Sc3NiGe2 [Pnma, no. 62] / r2SCAN meta-GGA / E above hull 18 meV atom⁻¹ / E_coh 4.93 eV per atom / DOS(E_F) 0.51 per eV per atom / unrenormalized Sommerfeld coefficient γ_0 7.20 mJ/(mol K²) / volumetric mass density 5.05 g/cm^3
Pt2NiIn [P4/mmm, no. 123] / r2SCAN meta-GGA / E above hull 40 meV atom⁻¹ / E_coh 4.97 eV per atom / DOS(E_F) 0.52 per eV per atom / unrenormalized Sommerfeld coefficient γ_0 4.88 mJ/(mol K²) / volumetric mass density 15.43 g/cm^3 / ΔH_f (incl. SOC) -0.339 eV per atom
iron platinum (FePt) [I41/amd, no. 141] / r2SCAN meta-GGA / E above hull 63 meV atom⁻¹ / E_coh 5.45 eV per atom / DOS(E_F) 0.74 per eV per atom / unrenormalized Sommerfeld coefficient γ_0 3.48 mJ/(mol K²) / volumetric mass density 14.9 g/cm^3 / ΔH_f (incl. SOC) -0.267 eV per atom [lab value: FePt (P4/mmm): formation enthalpy = -45.9 kJ/mol; FePt (tetraferroplatinum, tetragonal, P4/mmm): density = 15.16 g/cm³]
Ba2CoF6 [P-1, no. 2] / r²SCAN+U / constant-volume heat capacity (Cv, 50 K) 54.0 J/(mol K) / constant-volume heat capacity (Cv, 100 K) 120.6 J/(mol K) / constant-volume heat capacity (Cv, 200 K) 181.8 J/(mol K) / constant-volume heat capacity (Cv, 298 K) 202.5 J/(mol K) / constant-volume heat capacity (Cv, 600 K) 218.7 J/(mol K) / constant-volume heat capacity (Cv, 1000 K) 222.3 J/(mol K)
wolframite-type ScTaO4 [P2/c] / DFT (PBEsol) / mean coefficient of linear thermal expansion at T = 300 K 3.693 ×10⁻⁶ K⁻¹ / mode-averaged Grüneisen parameter at T = 300 K 0.752 / Cp (300 K) 113.04 J/(mol K) / entropy at 298.15 K 107.82 J/(mol K)
AgIn4Sn4 [I-42m, no. 121] / r2SCAN meta-GGA / E above hull 104 meV atom⁻¹ / E_coh 2.75 eV per atom / DOS(E_F) 0.50 per eV per atom / unrenormalized Sommerfeld coefficient γ_0 10.53 mJ/(mol K²) / volumetric mass density 7.04 g/cm^3 / ΔH_f (incl. SOC) 0.080 eV per atom
La2IrPd [Fm-3m, no. 225] / PBEsol+DMFT / Sommerfeld coefficient γ 6.372 mJ/(mol K²)
Y7Ni2Te2 [Imm2, no. 44] / PBEsol+DMFT / Sommerfeld coefficient γ 21.55 mJ/(mol K²)
Ca5RhAu4 [P4/mmm, no. 123] / r2SCAN meta-GGA / E above hull 48 meV atom⁻¹ / E_coh 3.67 eV per atom / DOS(E_F) 0.55 per eV per atom / unrenormalized Sommerfeld coefficient γ_0 13.0 mJ/(mol K²) / volumetric mass density 8.00 g/cm^3 / ΔH_f (incl. SOC) -0.720 eV per atom
SrAlSi2 [Pnma, no. 62] / r2SCAN meta-GGA / E above hull 89 meV atom⁻¹ / E_coh 3.97 eV per atom / DOS(E_F) 0.21 per eV per atom / unrenormalized Sommerfeld coefficient γ_0 1.92 mJ/(mol K²) / volumetric mass density 3.24 g/cm^3
YZr2Co9 [R3m, no. 160] / r2SCAN meta-GGA / E above hull 79 meV atom⁻¹ / E_coh 4.95 eV per atom / DOS(E_F) 1.08 per eV per atom / unrenormalized Sommerfeld coefficient γ_0 30.6 mJ/(mol K²) / volumetric mass density 8.08 g/cm^3
LiCu2GaS4 [Fmm2, no. 42] / PBEsol+DMFT (remark: doubtful: the k-mesh, or the interpolation on it, may be too coarse) / Sommerfeld coefficient γ 14.152 mJ/(mol K²)
YFe2Al2C [P4/mmm] / r2SCAN meta-GGA / E above hull 141 meV atom⁻¹ / E_coh 4.94 eV per atom / DOS(E_F) 0.40 per eV per atom / unrenormalized Sommerfeld coefficient γ_0 5.64 mJ/(mol K²) / volumetric mass density 5.21 g/cm^3
BaAl4Se7 [Pc] / r²SCAN+rVV10 / constant-volume heat capacity (Cv, 50 K) 104 J/(mol K) / constant-volume heat capacity (Cv, 100 K) 176 J/(mol K) / constant-volume heat capacity (Cv, 200 K) 246 J/(mol K) / constant-volume heat capacity (Cv, 298 K) 271 J/(mol K) / constant-volume heat capacity (Cv, 600 K) 292 J/(mol K) / constant-volume heat capacity (Cv, 1000 K) 296 J/(mol K)
Sr2Fe2BiAsN [Cm] / PBEsol+DMFT / Sommerfeld coefficient γ 25.998 mJ/(mol K²)
RhPt3In2 [Pmc21, no. 26] / r2SCAN meta-GGA / E above hull 66 meV atom⁻¹ / E_coh 4.97 eV per atom / DOS(E_F) 0.58 per eV per atom / unrenormalized Sommerfeld coefficient γ_0 8.16 mJ/(mol K²) / volumetric mass density 15.45 g/cm^3 / ΔH_f (incl. SOC) -0.392 eV per atom